ScCrTe3 (space group P6322) / HSE06 (remark: the magnetic order is undecided) / magnetic moment 0.0 μB/atom
amorphous Al75W25 / r2SCAN (remark: a learned potential made the glass; some cells are partly ordered) / cv (harmonic, 100 K) 0.178 J/(g K) / cv (harmonic, 150 K) 0.251 J/(g K) / cv (harmonic, 200 K) 0.294 J/(g K) / cv (harmonic, 250 K) 0.320 J/(g K) / cv (harmonic, 300 K) 0.336 J/(g K) / cv (harmonic, 400 K) 0.353 J/(g K)
InTeS (space group No. 63), under an applied pressure of 1.5 GPa / PBEsol+D3(BJ)+SOC / D(E) averaged from about 0.2 eV below to about 0.2 eV above EF 0.252 states/eV per atom
Ni3(AsO4)2 (space group Cmce) / r²SCAN+U / cell volume per atom 11 Å^3/atom [lab value: volume 10.51 Å³/atom (diffraction)]
Rh2NiSe4 (space group No. 12) / HSE06 / CBM effective mass 0.36 m_0
CuTa4Si (space group No. 97) / r2SCAN / ε″ (interband, 3 eV) 18 / ε″ (interband, 5 eV) 8.9
C4H14Br4N2Sn (space group P21/c) / r²SCAN+rVV10 / formation energy -0.4 eV atom⁻¹
Co9MnTi2 (space group No. 160) / r2SCAN / Ti-3d N(EF) per eV per Ti atom 0.49 / Mn-3d N(EF) per eV per Mn atom 0.51 / Co-3d N(EF) per eV per Co atom 0.53